Table 7. First ionization energy of some elements
Element	IE (eV)
O	13.62
Ir	8.97